Calculated properties

When C6H23N3NiO7Se (space group #2) is calculated with r²SCAN+rVV10, the mean atomic volume is 8 Å³ per atom.
We ran DFT-r2SCAN on Li3Ge3P7 (space group #11) and found that its mean atomic volume is 20 Å³ per atom.
We ran DFT-r2SCAN on the Ti-V compound Ti4V (space group #87) and found that its mean atomic volume is 17 Å³ per atom.
We ran BEEF-vdW on the rubidium copper vanadium sulfide Rb2CuVS4 (space group #70) and found that its mean atomic volume is 29 Å³ per atom. When it is measured, the volume is 26.55 Å³/atom (293 K, diffraction).
When the Ce-Co-Cd compound CeCoCd (space group #63) is calculated with DFT-r2SCAN, the mean atomic volume is 20 Å³ per atom.
We ran DFT-r2SCAN on Sc6SbAs2Se3 (space group #12) and found that its mean atomic volume is 21 Å³ per atom.
We ran r²SCAN+rVV10 on the rubidium silver iodide RbAgI4 (space group #12) and found that its mean atomic volume is 42 Å³ per atom.
When HfZrNi2Si4 (space group P4mm) is calculated with DFT-r2SCAN, the mean atomic volume is 15 Å³ per atom.
When the potassium cobalt neptunium sulfide KCoNp2S4 (space group #63) is calculated with DFT-r2SCAN, the mean atomic volume is 24 Å³ per atom.
We ran DFT-PBEsol on the tin lead selenide SnPb4Se5 (space group #166) and found that its mean atomic volume is 28 Å³ per atom.
We ran rev-vdW-DF2 on BeTe (space group R-3m) and found that its mean atomic volume is 23 Å³ per atom.
We ran DFT-PBEsol on the Pt-Ni-Ga compound Pt2NiGa (space group #139) and found that its mean atomic volume is 14 Å³ per atom.
When the copper platinum tungsten oxide CuPtWO6 (space group #7) is calculated with DFT-r2SCAN, the mean atomic volume is 11 Å³ per atom.
We ran DFT-r2SCAN on Ti4Mn2Ga5 (space group P2/m) and found that its mean atomic volume is 16 Å³ per atom.
We ran r²SCAN50 on In3AlP3Sb (space group #25) (+1% biaxial strain in the (100) plane) and found that its mean atomic volume is 26 Å³ per atom.
We ran DFT-r2SCAN on CsRh8Al6Te2 (space group P4/mmm) and found that its mean atomic volume is 18 Å³ per atom.